{"compound": "TaMoC", "space_group": "No. 156", "method": "r2SCAN meta-GGA", "plasma energy [eV]": 5.34, "√⟨v_F²⟩ [×10⁵ m/s]": 6.46, "bulk resistivity × electron mean free path [×10⁻¹⁶ Ω m²]": 11.6, "lowest Drude plasma frequency [eV]": 5.14, "largest principal value of ωp [eV]": 5.71, "product of bulk resistivity and mean free path (ρ0λ) along the optimal axis [×10⁻¹⁶ Ω m²]": 10.7}
{"compound": "monoclinic WP2", "method": "GGA-PBEsol", "atomic volume [Å3/atom]": 14.4, "measured": "volume = 14.60 Å³/atom (diffraction)"}
{"compound": "BiSb2Se5", "space_group": "P-3m1", "method": "r²SCAN+rVV10", "ρ [g/cm³]": 6.40, "E_hull (compound itself excluded from the hull) [meV/atom]": 32, "cohesive energy [eV atom⁻¹]": 2.99}
{"compound": "2H-SiC", "space_group": "No. 186", "system": "temperature: 300", "method": "r2SCAN meta-GGA", "phonon thermal conductivity κph in the direction where it is highest, from the Boltzmann equation with r2SCAN at 300 K [W/(m·K)]": 501.34, "isotopically pure average lattice thermal conductivity at 300 K (r2SCAN, BTE) [W/(m·K)]": 537.61, "four-phonon scattering rate of heat-carrying phonons normalized to their total rate at 300 K (Boltzmann equation, r2SCAN functional) [%]": 1.2, "MFP below which phonons contribute 50% of κ_lat at 300 K (r²SCAN, BTE) [nm]": 947.6, "r2SCAN phonon thermal conductivity in the a direction at 300 K from Boltzmann transport theory [W/(m·K)]": 501.34, "r2SCAN lattice thermal conductivity κL in the b direction at 300 K from the phonon Boltzmann equation [W/(m·K)]": 501.34, "measured": "SiC (6H, P63mc): thermal conductivity = 4.9 W/(cm K) (single crystal, in the basal plane, 300 K, n-type, N impurity 1e17 per cm3, longitudinal heat flow)"}
{"compound": "Na4(O2)3", "space_group": "Cc", "method": "r2SCAN meta-GGA", "O 2p projected DOS at the Fermi level (states/eV per O atom)": 0.35}
{"compound": "MoTe2O7", "space_group": "No. 14", "method": "r2SCAN meta-GGA", "atomic volume [Å3/atom]": 15.0, "measured": "volume = 14.51 Å³/atom (diffraction)"}
{"compound": "Ta3B2(111)/rhombohedral InSe(0001) stack", "method": "r²SCAN+rVV10", "shortest nearest-neighbour distance across the interface [Å]": 1.99, "interface dipole barrier [eV]": -0.881}
{"compound": "V2FeRu", "space_group": "Pmma", "system": "4 + 4 superlattice", "method": "GGA-PBEsol", "magnetization M [μ_B/atom]": 0.25}
{"compound": "YSc2Zr", "space_group": "No. 38", "method": "r2SCAN meta-GGA", "ħω_p (intraband, unscreened) [eV]": 2.95, "minimum unscreened plasma energy over polarizations [eV]": 1.90, "ħω of the lowest plasmon [eV]": 13.33, "−ε1/ε2 at 633 nm": 0.03, "solar absorptivity of the opaque material [%]": 42, "visible transmittance T_vis at a film thickness of 10 nm [%]": 20}
{"compound": "Ti3Ni11H2", "space_group": "Cmmm", "method": "r²SCAN, harmonic", "lowest zone-centre optical mode frequency calculated with r2SCAN (negative if imaginary) [cm-1]": 94, "frequency of the top phonon branch at Γ at the r2SCAN level, ignoring LO-TO splitting [cm-1]": 825, "r2SCAN minimum phonon frequency ω_min over cell-doubling modes (< 0 if imaginary) [cm-1]": 48, "wavenumber of the largest imaginary mode at the r²SCAN level (written as negative, 0 if absent) [cm-1]": 0, "upper limit of the r2SCAN phonon spectrum [cm-1]": 870, "mean phonon wavenumber at the r²SCAN level [cm-1]": 274}
{"compound": "Ta3GeC2", "space_group": "No. 194", "method": "r2SCAN meta-GGA", "magnetization M [μ_B/atom]": 0.00}
{"compound": "NaC3H2O3N3·H2O", "space_group": "No. 2", "method": "r²SCAN+rVV10", "stiffness coefficient c45 [GPa]": 1.0, "stiffness coefficient c46 [GPa]": -8.4, "stiffness coefficient c56 [GPa]": 0.3}
{"compound": "ZrMn5P3", "space_group": "P21/m", "method": "r2SCAN meta-GGA", "average QTAIM atomic volume of Zr [Å3]": 13.5, "average QTAIM atomic volume of Mn [Å3]": 10.8, "average QTAIM atomic volume of P [Å3]": 17.0}
{"compound": "KSePS", "space_group": "No. 9", "method": "MACE-MPA-0 (machine-learned potential)", "formation energy [eV atom⁻¹]": -0.65}
{"compound": "CsTlTiI6", "space_group": "No. 149", "method": "r²SCAN+rVV10", "Vzz(Cs) [×10²¹ V/m²]": -0.22, "asymmetry parameter η of the Cs EFG tensor": 0.00, "abs(CQ) for Cs [MHz]": 0.018, "max. NQR freq. (Cs) [MHz]": 0.004, "Vzz(Tl) [×10²¹ V/m²]": 5.09, "asymmetry parameter η of the Tl EFG tensor": 0.00}
{"compound": "podlesnoite (BaCa2(CO3)2F2)", "system": "hydrogen at an interstitial site (H_i)", "method": "r²SCAN with HSE06 band edges", "(+/−) defect level above the top of the valence band [eV]": 3.76, "(+/−) defect level below the bottom of the conduction band [eV]": 3.02}
{"compound": "Pr2CuBi4", "space_group": "No. 115", "method": "r²SCAN, with independent particles", "Im(ñ) of the film at 193 nm": 2.01, "film refractive index at 193 nm": 1.31, "thickness for OD 3 at 193 nm [nm]": 55}
{"compound": "SnHg3S4", "space_group": "No. 215", "system": "-1% (001) biaxial strain", "method": "r2SCAN meta-GGA", "atomic volume [Å3/atom]": 27.7}
{"compound": "Ca4RuZn", "space_group": "No. 15", "method": "r2SCAN meta-GGA", "average QTAIM atomic volume of Ca [Å3]": 19.2, "average QTAIM atomic volume of Ru [Å3]": 44.0, "average QTAIM atomic volume of Zn [Å3]": 54.7}
{"compound": "Na3LiFeH6", "space_group": "No. 166", "method": "r2SCAN meta-GGA", "conduction-band density-of-states effective mass [mₑ]": 1.8, "effective DOS Nc (T = 300 K) [per cm³]": 6.3e+19, "energy separation between the two lowest conduction bands [eV]": 0.00, "effective hole mass [mₑ]": 16, "hole density-of-states effective mass [mₑ]": 22, "VB effective density of states at 300 K [per cm³]": 2.7e+21}
{"compound": "CsRbK4Bi2", "space_group": "P-6m2", "method": "HSE06 hybrid DFT", "calculated direct band gap [eV]": 0.35, "calculated fundamental gap including spin–orbit effects [eV]": 0.00}
{"compound": "TiTc", "space_group": "Pm-3m", "method": "r2SCAN meta-GGA", "L* (CIELAB colour)": 75, "CIE a*": 1, "b* (CIELAB color)": -5, "metric chroma C*ab": 5}
{"compound": "Ta3Ga2", "space_group": "P4/mbm", "method": "PBEsol+SOC", "maximum phonon energy [meV]": 39}
{"compound": "PrH3", "space_group": "No. 44", "method": "r2SCAN meta-GGA", "remark": "4f moments left out", "magnetization M [μ_B/atom]": 0.00}